* AgInS2 (space group R-3m): HSE06 calculated E_g^dir 0.91 eV; vs measured: AgInS2 (tetragonal chalcopyrite, I-42d): band gap = 1.87 eV
* zinc blende CdSe, external pressure of 1 GPa: PET-OMat-S (machine-learned potential) average volume per atom 29.3 Å^3/atom; vs measured: CdSe (P63mc) at ambient pressure: volume = 28.05 Å³/atom (diffraction)
* Tl2CuNbSe4 (space group Fddd): r2SCAN+rVV10 density 6.61 g cm⁻³, cohesive energy 3.92 eV atom⁻¹
* BiSbSTe2 (space group R3m), 2D form, 1L: PBE+D3(BJ) cleavage energy 0.49 J/m2
* YAuO2 (space group R-3m): r2SCAN+rVV10 density 8.09 g cm⁻³, energy relative to competing phases 90 meV atom⁻¹, cohesive energy 5.92 eV atom⁻¹
* TlReOCl4 (space group C2/m): r2SCAN+rVV10 density 5.75 g cm⁻³, energy relative to competing phases 14 meV atom⁻¹, cohesive energy 3.85 eV atom⁻¹
* CsMg2Bi2 (space group I4/mmm), wavelength: 1550, thickness: 10: r2SCAN, from the optical spectrum free-carrier plasma energy 2.43 eV
* ScWO4 (space group Cmmm): r2SCAN+U density 6.93 g cm⁻³
* AuAg (space group P4/mmm): PET-OMAD-S (machine-learned potential) (remark: without LO-TO splitting) ω_max(Γ) 158 cm^-1
* Li4H3 (space group R-3m): rev-vdW-DF2 density 0.76 g cm⁻³, energy relative to competing phases 26 meV atom⁻¹, density of states at the Fermi energy 0.08 per eV per atom
* ZrVP (space group Pnma): r2SCAN total magnetic moment per atom 0.00 Bohr magnetons per atom
* OsTeSe (space group Pmn21): r2SCAN total magnetic moment per atom 0.00 Bohr magnetons per atom
* La2GaAl2Sn (space group Imm2): isotropic Eliashberg theory in PBEsol superconducting critical temperature T_c from the isotropic Eliashberg equations 0.4 K
* Li3Ni2O5 (space group C2): r2SCAN+U (remark: the magnetic order is undecided) site magnetic moment (max.) 1.64 Bohr magnetons, net magnetization 0.00 T, energy gain of the FM state over the most stable alternative spin configuration -1 meV per magnetic atom
* YSc7In4N12 (space group I4mm): MACE-MPA-0+D3(BJ) (machine-learned potential) average volume per atom 12.0 Å^3/atom
* (110)-oriented Ni3In2Bi2 surface (space group C2/m), 7.9-Å-thick slab: r2SCAN vacuum work function 4.24 eV
* TmPt2Sn (space group Fm-3m): PBE ΔE_f -0.91 eV atom⁻¹
* Sb2S3 (space group C2/m), 2D form, 2 ML: PBE+D3(BJ) cleavage energy 0.31 J/m2
* ordered HgSe0.4Te0.6 (space group I-4m2): PBE0 calculated energy gap 0.44 eV
* β-NaN3: PET-OMat-S (machine-learned potential) isotropic shear modulus μ (Hill approximation) 8.14 GPa, Young's modulus E in the Hill approximation 21.96 GPa, stiffness matrix element C11 33.68 GPa, stiffness matrix element C12 8.14 GPa, stiffness matrix element C13 19.28 GPa, stiffness matrix element C33 88.12 GPa
* V2Mn4AlSi (space group P4/mmm): r2SCAN density 5.80 g cm⁻³, energy relative to competing phases 22 meV atom⁻¹, cohesive energy 4.17 eV atom⁻¹, density of states at the Fermi energy 0.29 per eV per atom
* sodium-doped SnSe with a dopant concentration of 10^18.56 cm⁻³, grown at 300 °C and anion share 1: HSE (33% exact exchange) defect energies in mass action log10 of the free hole concentration p in cm⁻³ 18.57, log10 of the compensating charge density in cm⁻³ 12.6, dopant chemical potential relative to saturation -0.0458 eV
* CsSn2I5 (space group I4/mcm): r2SCAN+rVV10 (remark: or more) maximum directional electron effective mass 50 m_e
* bismoclite (BiOCl): HSE06 total magnetic moment per atom 0.00 Bohr magnetons per atom
* GeSb2S2Te2 (space group R3m): TPSS (remark: doubtful: it includes the strain energy of another functional's geometry) ΔE_f -0.13 eV atom⁻¹
* HfSn2S6 (space group P-3m1): r2SCAN+rVV10 total magnetic moment per atom 0.00 Bohr magnetons per atom
* (110)-oriented Pa surface (space group I4/mmm): r2SCAN specific surface energy 1.46 J/m2
* B1 YS, external pressure of 1 GPa: PBEsol stiffness matrix element C44 25.17 GPa, Poisson's ratio ν_H in the Hill approximation 0.297, aggregate compressional wave velocity V_P 5.947 km/s, shear sound speed (polycrystalline) 3.196 km/s, θ_D from elastic constants 390.6 K; vs measured: YS (Fm-3m): longitudinal speed of sound = 5.79 km/s (from the elastic constants, on a single crystal); YS (Fm-3m) at ambient pressure: C44 = 30 GPa, Poisson's ratio = 0.284 (single crystal, isotropic average of ultrasonic single-crystal elastic constants), Debye temperature = 370 K (from elastic constants, calculated from measured sound velocities, sound velocity); YS (NaCl type, Fm-3m) at ambient pressure: transverse speed of sound = 3.181 km/s (polycrystal)
* ferroelectric Pb5Al3F19: r2SCAN density 6.62 g cm⁻³, energy relative to competing phases 2 meV atom⁻¹, cohesive energy 4.70 eV atom⁻¹, density of states at the Fermi energy 0.00 per eV per atom
* LiBr3·H2O (space group Cm): r2SCAN+rVV10 density 2.85 g cm⁻³, cohesive energy 2.85 eV atom⁻¹
* Li2CaPbO4 (space group I-42m): MACE-MPA-0 (machine-learned potential) lowest optical phonon frequency at Γ (imaginary shown as negative) 150.2 cm^-1
* B3N2P (space group Cm), +2.4% uniaxial strain parallel to [010]: PBEsol average electron effective mass 0.47 m_e